Computed values

Formula  Space group  Case  Functional  Remark  Result  measured
Al₂MgTe₄  P4̄2m  lattice fixed to that of MgGa₂Te₄  DFT (PBEsol)  -  computed minimum direct band gap 1.559 eV  -
GaAuSc₂  Fm3̄m  -  r2SCAN meta-GGA  -  density of states at the Fermi level with spin-orbit coupling 0.50 per eV per atom  -
PuAg₃F₈  C2/m  -  r2SCAN+U  -  mean Bader charge on silver atoms 1.01 e; mean Bader charge on plutonium atoms 2.78 e; mean Bader charge on fluorine atoms -0.72 e  -
kononovite (NaMgSO₄F)  -  -  r2SCAN meta-GGA  -  highest polar LO phonon frequency 1213 cm-1  -
CaBi2NpO8  Cmmm  -  HSE06 hybrid DFT  -  computed electronic band gap 0.00 eV  -
LaRu2Ge2  I4/mmm  (103) surface, ending in Ru over Ge  r2SCAN meta-GGA  -  surface relaxation Δz of the outer Ru atoms (relative to the slab center, outward positive) -0.21 Å  -
Pd₅Fe₃  Cmmm  -  r2SCAN meta-GGA  -  per cent change in a-axis length for a unit-cell volume change of 1 per cent 0.34; per cent change in b-axis length for a unit-cell volume change of 1 per cent 0.37; relative change in cell parameter c (%) for a relative volume change of 1% 0.30  -
InMnMgO₄  P4₁22  -  r2SCAN+U  -  mean force-constant self-term for Mg 178 N/m; mean force-constant self-term for Mn 318 N/m; mean force-constant self-term for In 284 N/m; mean force-constant self-term for O 205 N/m  -
hexagonal InN(112̄0)/hexagonal MoS₂(0001) interface  -  -  r2SCAN+rVV10 with HSE06 band edges  -  valence band offset (InN relative to MoS₂) 0.0609 eV; conduction band offset (InN relative to MoS₂) -0.701 eV  -
aluminium tetraoxycarbide  Cmc2₁  mobile holes (h⁺)  PBEsol on HSE06 bands  At their thermal speed the carriers would travel less than 0.5 nm between collisions, so transport in bands, which the calculation assumes, doesn't hold  highest phonon energy ħω_max 119 meV  -
Fe₄V₃  R3̄  -  r2SCAN meta-GGA  -  E_f -0.07 eV per atom  -
CsRbBi2S4  C2  +3.6% shear strain between [100] and [010]  r2SCAN meta-GGA  without LO-TO splitting  highest optical phonon frequency at Γ 306 cm-1  -
MnZrGe₂  P1  non-spin-polarized  r2SCAN meta-GGA  -  average volume per atom 15.5 Å³ per atom  -
TiPtSi  F-43m  -  r2SCAN shifted to the HSE06 gap  -  α_dir(589 nm) 0.00 per μm; limiting efficiency of a 0.5-micrometre-thick solar cell based on the direct absorption spectrum 5.4 %  -
fluorite ceric oxide  -  -  r2SCAN meta-GGA  -  upper limit of the phonon spectrum 582 cm-1; highest zone-center longitudinal optical phonon frequency 542 cm-1; DOS-weighted average phonon frequency ωav 297 cm-1; Debye characteristic temperature from the first moment of the phonon spectrum 570 K; largest phonon band gap 44 cm-1; E_ZPE 55.3 meV/atom  zone-centre LO phonon 597 cm⁻¹ (F1u mode), Debye temperature 455 K (polycrystal, calorimetric, T^3 term of the heat capacity below 10 K)
Rh₂NiNb₂  C2/m  -  r2SCAN meta-GGA  -  Nb 4d contribution to N(EF) in states per eV per Nb atom 0.99; Ni 3d contribution to N(EF) in states per eV per Ni atom 0.86; Rh 4d contribution to N(EF) in states per eV per Rh atom 0.49  -